[optB86b-vdW] Bi4PbPd2 (space group I4/mmm): formation energy = -0.16 eV per atom
[r²SCAN] La2IrPdGe4 (space group Amm2): formation energy = -0.89 eV per atom
[GGA-PBEsol] ZnPd3Y2Si4 (space group P-4m2): formation energy = -0.87 eV per atom
[r²SCAN] PtTi2 (space group I4/mmm): formation energy = -0.77 eV per atom
[HSE] VGaO4 (space group I41/a) (remark: doubtful: it relaxed to a cell whose proportions differ from the given one's by over 8%): formation energy = -2.09 eV per atom
[MS-PBEl] Ir3CoW2 (space group R-3m) (remark: not the ground state): formation energy = 0.12 eV per atom
[r²SCAN+rVV10] Pt2Sn3 (space group P63/mmc) (remark: doubtful: it includes the strain energy of another functional's geometry): formation energy = -0.56 eV per atom
[LDA] Mg4Hg2SSe5 (space group Cm) (remark: doubtful: it includes the strain energy of another functional's geometry): formation energy = -0.93 eV per atom
[PET-MAD-S 1.6 (machine-learned potential)] NbTl2NaSe4 (space group I-42m): formation energy = -0.88 eV per atom
[HSE] BiSn4Ga2As (space group I-4): formation energy = 0.00 eV per atom
[r²SCAN] AlAg3Ca2Ge4 (space group P-4m2): formation energy = -0.30 eV per atom
[RPBE] B2 RhY (space group Pm-3m): formation energy = -0.83 eV per atom [measured: formation enthalpy = -152 kJ/mol]